Simulation summary

## LiZnSbS₄ (I4̄)
r²SCAN+rVV10 results
cell volume per atom: 23 A^3/atom

## ZnO (F-43m), +1.5% biaxial strain in the (001) plane
rigid-ion Morse (force field) results
cell volume per atom: 12 A^3/atom
experiment: unstrained ZnO (P63mc): volume = 11.90 Å³/atom (298 K, diffraction)